Compound, Space group, System, Theory, Remark, Result, experiment
K₃Pr₂SmO₆, C2/m, -, DFT-r2SCAN, 4f levels left out, formation energy relative to the convex hull 2 meV/atom; calculated density 5.02 g/cc, -
SrRh₃Sb₂, C2/m, (113̄) slab, DFT-r2SCAN, -, surface energy per unit area 1.06 J/m², -
Tl₃Sc₂PuSe₆, C2/m, -, r2SCAN+rVV10, -, formation energy relative to the convex hull 8 meV/atom; cohesive energy of the solid 4.38 eV per atom; calculated density 7.28 g/cc; E_form (SOC) -1.386 eV per atom, -
Mn6Ga2N, P4/mmm, -, DFT-r2SCAN, -, average net Bader charge per Mn atom 0.49 e; average net Bader charge per Ga atom -0.64 e; average net Bader charge per N atom -1.68 e, -
Nb4N3, Cmmm, -, DFT-HSE06, -, electronic DOS in a window of about ±0.2 eV centered on the Fermi energy 0.361 states/eV per atom, -
Mg₂Ni₃O₈, C2/m, -, phonons at Γ and the response to a field (r2SCAN+U), -, DC dielectric constant specified in the AMSET settings 11.6; effective PO phonon energy ħω_PO 63 meV, -
CrSn(SO₄)₂, C2/m, -, DFT-HSE06, -, max abs(m) in Cr atomic spheres 3.24 μ_B, -
C₁₆F₈I₂, P2₁/c, P = 6 GPa, r2SCAN+D3(BJ), -, cell volume per atom 12.0 Å³/atom, "C16F8I2 (P21/c) at ambient pressure: volume = 15.33 Å³/atom (123 K, diffraction)"